## Co3V2O8 (Cmce, Z = 4, 14 K, neutron powder diffraction)
Lab-measured results
cell volume: 574.2 Å³

## CsO (Immm, 8 atoms per cell, diffraction)
Lab-measured results
cell volume: 208.9 Å³

## NaAlO2 (α-NaFeO2 type, R-3m, hexagonal axes, Z = 3)
Lab-measured results
cell volume: 113.1 Å³

## SnBi4Te7 (hexagonal, tetradymite-like layered, P-3m1, 12 atoms per cell, XRD)
Lab-measured results
cell volume: 400.7 Å³

## PdSb (NiAs type, P63/mmc, Z = 2)
Lab-measured results
cell volume: 80.05 Å³

## PuH2 (fcc, Fm-3m, Z = 4)
Lab-measured results
cell volume: 153.9 Å³

## Cs2ThN6O18 (P21/c, 54 atoms per cell, 123 K, diffraction)
Lab-measured results
cell volume: 783.1 Å³

## Ba5V3ClO12 (P63/m, 42 atoms per cell, 298 K, diffraction)
Lab-measured results
cell volume: 748.8 Å³